Computed values

crystal  space group  case  experiment  theory  result
monoclinic NiPS3 (nickel thiophosphate)  C2/m  -  a = 5.816, b = 10.074, c = 6.621 Å (monoclinic layered, single crystal, 293 K, single-crystal XRD, on the paper's own axes)  PBEsol  cell length a 5.730 Å; cell length b 9.926 Å; lattice constant c 6.657 Å; unit-cell angle β 106.30 deg
LiLaZn2Ge2  P-3m1  -  -  HSE06  theoretical E_gap 0.00 eV
tetragonal MnSn2 (manganese distannide)  I4/mcm  neutral tin vacancy (VSn), Sn-rich conditions  -  r²SCAN  formation energy of the unrelaxed defect 1.07 eV; ΔM_tot 0.0 Bohr magnetons
tetragonal rubidium hexabromotellurate  I4/m  electrons in the conduction band  -  r2SCAN + SOC  Seebeck coefficient at 600 K and a carrier concentration of 1e+18 cm⁻³ -623 uV/K; Seebeck coefficient at 600 K and a carrier concentration of 1e+19 cm⁻³ -426 uV/K; Seebeck coefficient at 600 K and a carrier concentration of 1e+20 cm⁻³ -233 uV/K; Seebeck coefficient at 600 K and a carrier concentration of 1e+21 cm⁻³ -72 uV/K